Calculated properties

Q: What does r²SCAN give for the orthorhombic Th₂Ru₂Al (112) surface (space group Immm)?
A: The workfunction is 3.39 eV.

Task: estimate the r2SCAN+rVV10 result for cubic Cs₂NaAlCl₆ (space group Fm-3m).
Answer: self-trapping energy of the hole polaron 0.71 eV and separation between the STH level and the top of the valence band 2.25 eV

Q: What does r²SCAN give for TiPtSi (space group Pnma)?
A: The modulus of rigidity (G) is 104.9 GPa and the tensile modulus is 269 GPa.

Task: estimate the r²SCAN result for tetragonal YbAu₂ (space group I4/mmm).
Answer: crystal density 15.07 g/cm³, ΔE vs. competing phases -35 meV per atom, cohesive energy 3.78 eV atom⁻¹ and DOS(EF) 1.43 per eV per atom

Experiment gives PtSn (P63/mmc) at ambient pressure a volume of 19.78 Å³/atom (diffraction).
Task: estimate the PET-OMAD-S (machine-learned potential) result for NiAs-type PtSn (space group P6₃/mmc) (pressure: 2 GPa).
Answer: V/N 19.7 Å³ per atom

Experiment gives KI (Fm-3m) a longitudinal speed of sound of 2.62 km/s (at 298 K), a transverse speed of sound of 1.382 km/s (rock salt, single crystal, 295 K, Hill average of single-crystal constants, ultrasonic pulse) and a Debye temperature of 132 K (limit as T approaches 0 K).
Q: What does PBE give for B1 KI?
A: The longitudinal sound speed in the polycrystalline material is 2.475 km s⁻¹, the transverse elastic wave velocity in the polycrystal is 1.381 km s⁻¹ and the Debye temperature ΘD from the average sound velocity is 127.5 K.

Task: estimate the r²SCAN result for HfGeN2 (space group P-6m2).
Answer: lowest zone-center optical phonon frequency (negative if imaginary) -304.2 cm-1

Q: What does r²SCAN give for orthorhombic ZrTiN (space group Pmn2₁)?
A: The theoretical E_gap is 0.00 eV.

Q: What does r2SCAN+U give for Fe(BF4)F (space group C2/c)?
A: The magnetization M is 0.00 μ_B/atom.

Task: estimate the r²SCAN result for Ta2BeB6 (space group P6/mmm).
Answer: magnetization M 0.00 μ_B/atom

Q: What does PBEsol give for delafossite AgInO₂ (space group R-3m) (ε_biax = +1.5% in the (0001) plane)?
A: The bulk modulus is 116 GPa.

In experiments on AlN (P63mc), the surface ionisation energy is 9.5 eV (air-exposed epitaxial film, unchanged after sputter and anneal, synchrotron ARUPS).
Q: What does r2SCAN+D4 give for the AlN (11-20) surface (4.7 Å thick)?
A: The E_vac − E_VBM is 5.52 eV.

Task: estimate the HSE06 result for rhombohedral TlPaF₆ (space group R-3m).
Answer: theoretical E_gap 5.49 eV

Task: estimate the r²SCAN result for hexagonal HfRh₆Si₃P (space group P-6m2).
Answer: E_f -0.92 eV atom⁻¹

Task: estimate the r2SCAN+U result for KAgCrO4 (space group Cmcm) (no spin).
Answer: crystal density 4.07 g/cm³

Task: estimate the PBE result for tetragonal Ca₃Fe₂O₆ (space group I4/mmm).
Answer: largest site-resolved magnetic moment 3.21 Bohr magnetons, μ_0M_s 0.00 T and ferromagnetic stabilization energy relative to the lowest competing magnetic order -238 meV per magnetic atom